At the DFT (r2SCAN) level, orthorhombic CuGdCaS3 in #63 shows an unsigned quadrupole coupling constant (QCC) of Gd of 160 MHz, a Gd NQR frequency ν_NQR (highest line) of 80.9 MHz, an electric field gradient Vzz at Cu of 1.15 ×10²¹ V/m², a η of the EFG at Cu of 0.64, an unsigned quadrupole coupling constant (QCC) of Cu of 6.12 MHz and a Cu NQR frequency ν_NQR (highest line) of 3.26 MHz.
In experiments on unstrained CuGaS2 (I-42d), the volume is 18.75 Å³/atom (diffraction). According to hybrid DFT (HSE06), chalcopyrite copper gallium sulfide (ε_biax = -0.75% in the (001) plane) has an average volume per atom of 18.8 A^3/atom.
According to r2SCAN+rVV10, monoclinic Ga2InNaI4 in #10 has a m*_DOS (electrons) of 0.34 m_e, an effective DOS Nc (T = 300 K) of 5.1e+18 cm⁻³, an energy of the next conduction band above the lowest one of 0.16 eV, a hole effective mass mp* of 0.22 m_e, a valence-band density-of-states effective mass of 0.31 m_e and a Nv at 300 K of 4.3e+18 cm⁻³.
According to hybrid DFT (HSE06), K3Pm2DyS6 in C2/m (remark: 4f levels left out) has a calculated band-gap energy of 3.16 eV.
At the DFT (r2SCAN) level, rhombohedral AgTi2C in #166 shows a bare intraband plasma frequency ħω_p of 3.17 eV, a lowest bare plasma energy over all polarisations of 2.25 eV, an energy of the lowest plasmon mode of 11.68 eV, a localised surface plasmon Q factor (−ε1/ε2) for 633 nm light of 0.21, a fraction of incident sunlight absorbed by an opaque specimen of 44 % and a luminous transmittance of a 10 nm thick film of 40 %.
According to the study of a defect (r2SCAN+rVV10, against HSE06's band edges), Ge on Bi's site in SrBi2O4 in C2/m has a defect formation enthalpy at mid-gap EF under the growth conditions most favourable to the defect of 1.67 eV.
At the DFT-PBEsol level, CuTlTe2 in I-42d shows an average volume per atom of 30.6 A^3/atom.
According to DFT-PBEsol, rhombohedral SnSc2Te in #160 has a bulk elastic modulus of 62 GPa.
At the r2SCAN+U level, rhombohedral PbNiSe2O8 in #148 shows an electron mass m* in the basal (ab) plane of 0.59 m_e and an electron m* (∥ c) of 1.1 m_e.
According to HSE06+SOC, p-type conduction in orthorhombic GaCaB3O7 in #67 has a Seebeck coefficient (1e+18 cm⁻³ doping, 900 K) of 832 uV/K, a Seebeck coefficient (1e+19 cm⁻³ doping, 900 K) of 633 uV/K, a Seebeck coefficient (1e+20 cm⁻³ doping, 900 K) of 435 uV/K and a Seebeck coefficient (1e+21 cm⁻³ doping, 900 K) of 241 uV/K.
According to r2SCAN+SOC, fcc cobalt has a cobalt orbital moment m_orb for S ∥ a of 0.070 μB.
According to DFT (r2SCAN), LaTaRu2 in P4/mmm has a D(EF) with spin-orbit interaction of 0.77 per eV per atom and an E_coh (SOC) of 6.17 eV atom⁻¹.